cubic Mg<sub>4</sub>Ag<sub>3</sub>Au (Im-3m) / PET-OMAD-S (machine-learned potential) / volume 18 Å3/atom
SnPtS2Se2 (Pm), sheet, 2 layers / PBE+D3(BJ) / cleavage energy 0.5 J/m²
fluorite-type SrF<sub>2</sub>, (110) in-plane biaxial strain of +1.5% / WC / theoretical bandgap energy 6.9 eV
α-GeSe (Pnma), two-dimensional crystal, 3 monolayers / rev-vdW-DF2 (remark: doubtful) / cleavage energy 0.5 J/m²
trigonal MgSb<sub>2</sub>O<sub>6</sub> (P-31m) / HSE / theoretical minimum direct energy gap 4.31 eV; vs experiment: MgSb2O6 (P42/mnm): optical gap = 4.3 eV (powder, optical)
rhombohedral Pb<sub>2</sub>ZnWO<sub>6</sub> (R-3) / DD-r2SCANH with spin-orbit coupling / offset of the lowest direct gap above the band gap computed with DD-r²SCANH 0.32 eV
cubic W<sub>3</sub>Ru (Pm-3m) / DFT-LDA / volume 15 Å3/atom
tetragonal BaSiAs<sub>2</sub> (I-42d) / HSE / theoretical bandgap energy 1.1 eV
monoclinic Zr<sub>2</sub>SeS<sub>2</sub> (C2/m) / r2SCAN, for the best-conducting or the mean polarisation (remark: above a zero of ε1 at 1.75 eV that is too damped to count) / lowest plasmon resonance energy (max-conductivity or avg. polarization) 19.94 eV
orthorhombic UFeNi (Imma) / r²SCAN / mass per unit volume 13.39 g/cm³ / E<sub>hull</sub> (compound itself excluded from the hull) 126 meV/atom / cohesive energy 5.00 eV per atom / electronic density of states at the Fermi level N(E<sub>F</sub>) 1.27 per eV per atom
β-quartz SiO<sub>2</sub>, uniaxial strain ∥ [11-20]: +1% / GGA-PBEsol / strain-induced change in total energy 0.499 meV/atom / longitudinal stress in uniaxial tension (+) or compression (−) 1.259 GPa
trigonal Pb<sub>2</sub>(PF<sub>6</sub>)F<sub>3</sub> (P321) / r2SCAN+rVV10 / volume 15 Å3/atom